First ionization potential
- chlorine (Cl): 12.97 eV
- Cm: 5.99 eV
- magnesium (Mg): 7.65 eV
- zirconium (Zr): 6.63 eV